The element boron has a first ionization energy of 8.30 eV. Silver has a first ionization energy of 7.58 eV. The first ionization energy of germanium is 7.90 eV. In the gas phase, ruthenium has a first ionization energy of 7.36 eV as a free atom. The first ionization energy of radon is 10.75 eV. The first ionization energy of the bismuth atom is 7.29 eV.